formula & symmetry & case & observed & theory & remark & result \\
\hline
intermetallic HfZr$_2$Al & No. 123 & - & - & r2SCAN & - & lowest optical phonon at the zone centre (negative if imaginary) 144.8 cm⁻¹; resistivity from phonons at 300 K (in the basal plane) 34.89 μΩ cm; resistivity from phonons at 300 K (along c) 42.73 μΩ cm; electron-phonon coupling constant λ 0.453; electrons' mean free path at 300 K 4.124 nm \\
scandium selenide Sc$_2$Se & No. 129 & in the unit cell of Sc$_2$S & - & HSE03 & - & lowest optical phonon at the zone centre (negative if imaginary) 98.25 cm⁻¹ \\
α-stannous sulfide & No. 62 & - & thermal conductivity = 1.23 W/(m K) (polycrystal, 295 K, less the electrons' part, laser flash) & PBEsol & doubtful: it relaxed to a cell whose proportions differ from the given one's by over 8% & lowest optical phonon at the zone centre (negative if imaginary) 38.42 cm⁻¹; mean lattice thermal conductivity at 300 K 2.046 W/(m K); mean lattice thermal conductivity at 300 K with a single isotope of each element 2.081 W/(m K) \\
titanium gold zinc silicide TiAuZnSi & No. 47 & - & - & SG4 & - & lowest optical phonon at the zone centre (negative if imaginary) 87.19 cm⁻¹ \\
Pb$_3$Mg$_2$S$_3$Se$_2$ & No. 160 & - & - & PET-MAD-S 1.6 (machine-learned potential) & - & lowest optical phonon at the zone centre (negative if imaginary) 33.78 cm⁻¹ \\
Cs$_3$Cl$_2$I & No. 164 & - & - & r2SCAN & - & lowest optical phonon at the zone centre (negative if imaginary) 37.75 cm⁻¹ \\
diphosphorus trisulfide & No. 62 & - & - & PET-OMat-S+D3(BJ) (machine-learned potential) & - & lowest optical phonon at the zone centre (negative if imaginary) -65.10 cm⁻¹ \\
magnesium tin zinc telluride MgSnZn$_2$Te$_4$ & No. 12 & - & - & r2SCAN & - & lowest optical phonon at the zone centre (negative if imaginary) 35.82 cm⁻¹ \\
cesium sodium zinc sulfide CsNaZnS$_2$ & No. 15 & - & - & r2SCAN & - & lowest optical phonon at the zone centre (negative if imaginary) 32.58 cm⁻¹; mean electronic relative permittivity 3.895; long-wavelength refractive index (mean over directions) 1.974 \\
Heusler ScCo$_2$Sn & - & under 20 GPa & - & HSE06 & - & lowest optical phonon at the zone centre (negative if imaginary) 199.4 cm⁻¹ \\
niobium sulfide Nb$_2$S & No. 129 & - & - & HSE06+D3(BJ) & - & lowest optical phonon at the zone centre (negative if imaginary) 75.09 cm⁻¹ \\
yttrium scandium indium nitride YSc$_3$In$_2$N$_6$ & No. 156 & - & - & PBEsol & - & lowest optical phonon at the zone centre (negative if imaginary) 76.40 cm⁻¹ \\
lanthanum gold selenide LaAuSe$_2$ & No. 12 & under biaxial strain of -2% in the (001) plane & - & PBEsol & - & lowest optical phonon at the zone centre (negative if imaginary) 21.12 cm⁻¹ \\
intermetallic AlZr$_3$Ti$_2$ & No. 123 & - & - & PBEsol & - & lowest optical phonon at the zone centre (negative if imaginary) 78.53 cm⁻¹ \\
D022 NbPd$_3$ & - & +3.6% [110]/[001] shear strain & - & r2SCAN & - & lowest optical phonon at the zone centre (negative if imaginary) 140.4 cm⁻¹ \\
barium copper cadmium sulfide Ba$_2$Cu$_2$Cd$_2$S$_5$ & No. 12 & under uniaxial strain of -2% in the [001] direction & - & r2SCAN & - & lowest optical phonon at the zone centre (negative if imaginary) 42.21 cm⁻¹; mean electronic relative permittivity 6.243; long-wavelength refractive index (mean over directions) 2.498 \\
Ga$_3$AlBP$_5$ & No. 160 & under uniaxial strain of -0.75% in the [11$\bar{2}$0] direction & - & r2SCAN & - & lowest optical phonon at the zone centre (negative if imaginary) 64.83 cm⁻¹ \\
Mn2Fe2PdPt & P2/m & - & - & MACE-MPA-0 (machine-learned potential) & not the ground state & lowest optical phonon at the zone centre (negative if imaginary) 70.01 cm⁻¹ \\
Co2Pt2NiAl & C2/m & - & - & EAM (force field) & - & lowest optical phonon at the zone centre (negative if imaginary) 80.78 cm⁻¹ \\
CaAl$_2$B$_2$O$_7$ & No. 155 & under 4 GPa & - & r²SCAN+D4 & - & lowest optical phonon at the zone centre (negative if imaginary) -62.95 cm⁻¹; mean electronic relative permittivity 2.415; long-wavelength refractive index (mean over directions) 1.554; birefringence (extraordinary less ordinary index) -0.070 \\
dipotassium ditelluride & No. 55 & in the unit cell of RbTe & - & SG4 & - & lowest optical phonon at the zone centre (negative if imaginary) 16.84 cm⁻¹ \\
cobalt monoboride & No. 62 & under biaxial strain of -3% in the (010) plane & - & MACE-MPA-0 (machine-learned potential) & - & lowest optical phonon at the zone centre (negative if imaginary) 183.6 cm⁻¹ \\
copper niobium oxide Cu$_3$NbO$_4$ & No. 121 & - & - & PBEsol & - & lowest optical phonon at the zone centre (negative if imaginary) -83.83 cm⁻¹ \\
w-aluminium nitride & - & +1% axial strain along [0001] at fixed cross-section & - & PET-OMat-S (machine-learned potential) & - & lowest optical phonon at the zone centre (negative if imaginary) 233.8 cm⁻¹ \\